hexagonal NiB in P63/mmc, #194
functional: DFT (LDA)
computed Eg: 0.0 eV
measured: NiB (Cmcm): band gap 0 eV (metallic, no gap)

Nb5CN4 in R-3m
functional: r²SCAN+D3(BJ)
formation energy from the elements: -1.1 eV atom⁻¹

Ta5W2Os2 in C2/m
functional: DFT (PBE)
mean atomic volume: 17 Å³ per atom

orthorhombic HfZrNi2Al2 in Amm2, #38, +2% biaxial strain parallel to (001), zero out-of-plane strain
functional: DFT (PBEsol)
D(E) averaged from about 0.4 eV below to about 0.4 eV above EF: 0.541 states/eV per atom
energy relative to the unstrained structure: 12.54 meV/atom
direction-averaged in-plane stress σip (positive for tension): 6.266 GPa

tetragonal LiLaSiO4 in I-4, #82
functional: hybrid DFT (HSE06)
magnetic moment: 0.0 μB per atom

trigonal PbO2 in P-3m1, #164
functional: HSE06+D3
mean atomic volume: 14 Å³ per atom
measured: PbO2 (P42/mnm): volume 13.88 Å³/atom (diffraction)

cubic Ce3In in Pm-3m, #221
functional: DFT (PBE)
crystallographic density Dx: 7.84 g/cm³
energy above the convex hull of competing phases: -31 meV/atom
E_coh per atom: 4.06 eV atom⁻¹
Fermi-level density of states: 2.93 per eV per atom

tetragonal CrMnSn4 in P4/nbm, #125
functional: DFT (r2SCAN)
crystallographic density Dx: 7.53 g/cm³
energy above the convex hull of competing phases: 98 meV/atom
E_coh per atom: 3.21 eV atom⁻¹
Fermi-level density of states: 0.43 per eV per atom

monoclinic Co4AsP3 in Pm, #6
functional: DFT (r2SCAN)
crystallographic density Dx: 7.10 g/cm³
energy above the convex hull of competing phases: 43 meV/atom
E_coh per atom: 4.40 eV atom⁻¹
Fermi-level density of states: 0.30 per eV per atom

triclinic MgMnSbF7 in P1, #1
functional: r²SCAN+rVV10
energy change from FM to the most stable non-FM ordering: -1 meV per magnetic atom

orthorhombic Rb2CdIn4As in Pmmn, #59
functional: r²SCAN+rVV10
mean atomic volume: 30 Å³ per atom

tetragonal TlCrF3 in I4/mcm, #140, gap: HSE06, wavelength: 589, thickness: 500
functional: r²SCAN+U with independent particles and HSE06's gap
electronic contribution to the relative permittivity at the independent-particle level: 3.47